Calculated properties

| Formula | Symmetry | Functional | Remark | Result | measured |
|---|---|---|---|---|---|
| rutile vanadium dioxide (VO2) | - | PBEsol+DMFT | - | electronic heat capacity coefficient γ 20.895 mJ/(mol K²) | - |
| Ag9In4 with 8/16 substitution of In atoms by Ga | - | r2SCAN | - | volume change on forming from the elements -5.50 %; heat of formation -0.0209 eV/atom; energy above competing phases 0.0121 eV/atom | - |
| cubic InCoSb | No. 216 | PBEsol+DMFT | - | electronic heat capacity coefficient γ 5.772 mJ/(mol K²) | - |
| orthorhombic In5Sn7 | No. 25 | r2SCAN | - | energy above hull 139 meV/atom; cohesive energy 2.76 eV/atom; states at Fermi level 0.49 per eV per atom; unenhanced Sommerfeld coefficient 13.9 mJ/(mol K²); density 7.22 g/cm³; formation energy with spin-orbit coupling 0.142 eV/atom | - |
| orthorhombic LaY8 | No. 42 | r2SCAN | - | energy above hull 54 meV/atom; cohesive energy 4.05 eV/atom; states at Fermi level 0.98 per eV per atom; unenhanced Sommerfeld coefficient 20.88 mJ/(mol K²); density 4.57 g/cm³ | - |
| trigonal La3GeS2 | No. 164 | r²SCAN+rVV10 | - | energy above hull 57 meV/atom; cohesive energy 5.78 eV/atom; states at Fermi level 0.40 per eV per atom; unenhanced Sommerfeld coefficient 5.64 mJ/(mol K²); density 5.62 g/cm³ | - |
| monoclinic MnV2S6 | No. 12 | PBEsol+DMFT | - | electronic heat capacity coefficient γ 29.088 mJ/(mol K²) | - |
| BiSeO | I4/mmm | PBEsol | - | lowest optical phonon at the zone centre (negative if imaginary) 53.10 cm⁻¹; mean linear thermal expansion coefficient at 300 K 13.46 10⁻⁶/K; thermal expansion coefficient across the c axis at 300 K 15.05 10⁻⁶/K; thermal expansion coefficient along the c axis at 300 K 10.27 10⁻⁶/K; mean Grüneisen parameter at 300 K 1.647; heat capacity at constant pressure at 300 K 70.08 J/(mol K) | - |
| Hf6NbBi2 | P-62m | r2SCAN | - | energy above hull 47 meV/atom; cohesive energy 5.56 eV/atom; states at Fermi level 0.78 per eV per atom; unenhanced Sommerfeld coefficient 16.65 mJ/(mol K²); density 12.92 g/cm³; formation energy with spin-orbit coupling -0.076 eV/atom | - |
| AgCu4F8 | C2/m | r²SCAN+U | - | energy above hull 146 meV/atom; states at Fermi level 0.90 per eV per atom; unenhanced Sommerfeld coefficient 27.6 mJ/(mol K²); density 4.50 g/cm³ | - |
| triclinic PdAg4Au5 | No. 2 | r2SCAN | - | energy above hull 13 meV/atom; cohesive energy 3.35 eV/atom; states at Fermi level 0.28 per eV per atom; unenhanced Sommerfeld coefficient 6.5 mJ/(mol K²); density 14.78 g/cm³; formation energy with spin-orbit coupling -0.083 eV/atom | - |
| orthorhombic Nb5Sn | No. 65 | PBEsol+DMFT | - | electronic heat capacity coefficient γ 14.706 mJ/(mol K²) | - |
| cubic europium hexaboride (EuB6) | No. 221 | r2SCAN | - | energy above hull 0.0 meV/atom; cohesive energy 6.17 eV/atom; states at Fermi level 0.27 per eV per atom; unenhanced Sommerfeld coefficient 4.48 mJ/(mol K²); density 5.03 g/cm³ | density 4.91 g/cm³ (300 K, pycnometric) |
| rhombohedral BaPb2Sb2 | No. 166 | r²SCAN+rVV10 | - | energy above hull 0.0 meV/atom; cohesive energy 3.40 eV/atom; states at Fermi level 0.009 per eV per atom; unenhanced Sommerfeld coefficient 0.10 mJ/(mol K²); density 7.27 g/cm³; formation energy with spin-orbit coupling -0.572 eV/atom | - |
| cubic ordered Ga0.25Al0.75Sb | No. 215 | r²SCAN+rVV10 | - | vibrational entropy (50 K) 9.6 J/(mol K); vibrational entropy (100 K) 25.0 J/(mol K); vibrational entropy (200 K) 49.8 J/(mol K); vibrational entropy (298 K) 67.4 J/(mol K); vibrational entropy (600 K) 100.6 J/(mol K); vibrational entropy (1000 K) 125.8 J/(mol K) | - |
| triclinic RhPt4Cu5 | No. 2 | r2SCAN | - | energy above hull 42 meV/atom; cohesive energy 4.88 eV/atom; states at Fermi level 0.62 per eV per atom; unenhanced Sommerfeld coefficient 14.6 mJ/(mol K²); density 14.89 g/cm³; formation energy with spin-orbit coupling -0.109 eV/atom | - |
| hexagonal titanium nitride (TiN) | No. 187 | PBEsol+DMFT | - | electronic heat capacity coefficient γ 8.664 mJ/(mol K²) | TiN (B1, Fm-3m): Sommerfeld coefficient 3.3 mJ/(mol K²) (low-temperature specific heat) |
| rhombohedral CaGa2N2 | No. 166 | r²SCAN, quasi-harmonic to first order, at constant pressure, with the electrons' part, if any | - | heat capacity at constant pressure at 300 K by r2SCAN 101.5 J/(mol K) | - |
| trigonal CaCrTeO6 | No. 163 | r2SCAN | - | isochoric heat capacity (50 K) 19.8 J/(mol K); isochoric heat capacity (100 K) 59.4 J/(mol K); isochoric heat capacity (200 K) 123.3 J/(mol K); isochoric heat capacity (298 K) 162.9 J/(mol K); isochoric heat capacity (600 K) 205.2 J/(mol K); isochoric heat capacity (1000 K) 216.9 J/(mol K) | - |
| tetragonal WFe5 | No. 123 | r2SCAN | - | energy above hull 72 meV/atom; cohesive energy 5.14 eV/atom; states at Fermi level 0.68 per eV per atom; unenhanced Sommerfeld coefficient 9.60 mJ/(mol K²); density 10.46 g/cm³; formation energy with spin-orbit coupling 0.075 eV/atom | - |
| trigonal Ti3Nb2Sb | No. 165 | PET-OMat, harmonic, at constant volume, on a structure that the potential relaxed and DFT didn't | - | harmonic heat capacity at 298 K by a learned potential 142.2 J/(mol K) | - |
| rhombohedral Y2Ru3Cu | No. 166 | PBEsol+DMFT | - | electronic heat capacity coefficient γ 17.946 mJ/(mol K²) | - |
| co-substituted Au2Al (Pd on 2/16 Au sites, Ga on 2/8 Al sites) | - | r2SCAN | - | volume change on forming from the elements -4.33 %; heat of formation -0.339 eV/atom; energy above competing phases 0.023 eV/atom | - |
| orthorhombic Nd2PdPb | No. 62 | PET-OMat, harmonic, at constant volume, on a structure that the potential relaxed and DFT didn't | - | harmonic heat capacity at 298 K by a learned potential 98.0 J/(mol K) | - |
| tetragonal Ti11Ni4 | No. 136 | r2SCAN | - | energy above hull 5 meV/atom; cohesive energy 4.89 eV/atom; states at Fermi level 0.86 per eV per atom; unenhanced Sommerfeld coefficient 30.6 mJ/(mol K²); density 5.69 g/cm³ | - |
| tetragonal Pd4Cu3Si | No. 139 | r²SCAN, harmonic | - | ratio of the lowest phonon gap's upper edge to its lower (1 if there is no gap) by r2SCAN 1; zero-point energy by r2SCAN 30.2 meV per atom; vibrational entropy at 298 K by r2SCAN 272.0 J/(mol K) | - |
| orthorhombic sodium monophosphide (NaP) | No. 19 | r2SCAN | - | isochoric heat capacity (50 K) 12.4 J/(mol K); isochoric heat capacity (100 K) 28.4 J/(mol K); isochoric heat capacity (200 K) 41.4 J/(mol K); isochoric heat capacity (298 K) 45.6 J/(mol K); isochoric heat capacity (600 K) 48.8 J/(mol K); isochoric heat capacity (1000 K) 49.4 J/(mol K) | - |
| L12 Ni3In | - | PBEsol+DMFT | - | electronic heat capacity coefficient γ 26.224 mJ/(mol K²) | Ni3In (P63/mmc): Sommerfeld coefficient 51.6 mJ/(mol K²) (with the phonons' share taken from Ni₃Sn, at a low temperature, from the heat capacity, on a sintered polycrystal) |
| triclinic KNd(SO4)2 | No. 2 | r2SCAN | - | isochoric heat capacity (50 K) 44 J/(mol K); isochoric heat capacity (100 K) 101 J/(mol K); isochoric heat capacity (200 K) 161 J/(mol K); isochoric heat capacity (298 K) 199 J/(mol K); isochoric heat capacity (600 K) 258 J/(mol K); isochoric heat capacity (1000 K) 282 J/(mol K) | - |
| a-SiSe (atomic ratio Si:Se = 6:94) | - | r²SCAN+rVV10 | a learned potential made the glass | vibrational entropy at 300 K 5.22 k_B per atom; zero-point energy 26.7 meV/atom | - |
| a-Si–Mg–O (26.2 at.% Si, 10.7 at.% Mg and 63.1 at.% O) | - | r²SCAN+rVV10 | a learned potential made the glass | vibrational entropy at 300 K 1.76 k_B per atom; zero-point energy 97.4 meV/atom | - |
| rhombohedral PtNi | No. 166 | PBEsol+DMFT | - | electronic heat capacity coefficient γ 23.54 mJ/(mol K²) | Pt0.5Ni0.5 (alloy, disordered fcc, Fm-3m): Sommerfeld coefficient 12.81 mJ/(mol K²) (polycrystal, disordered, low-temperature specific heat) |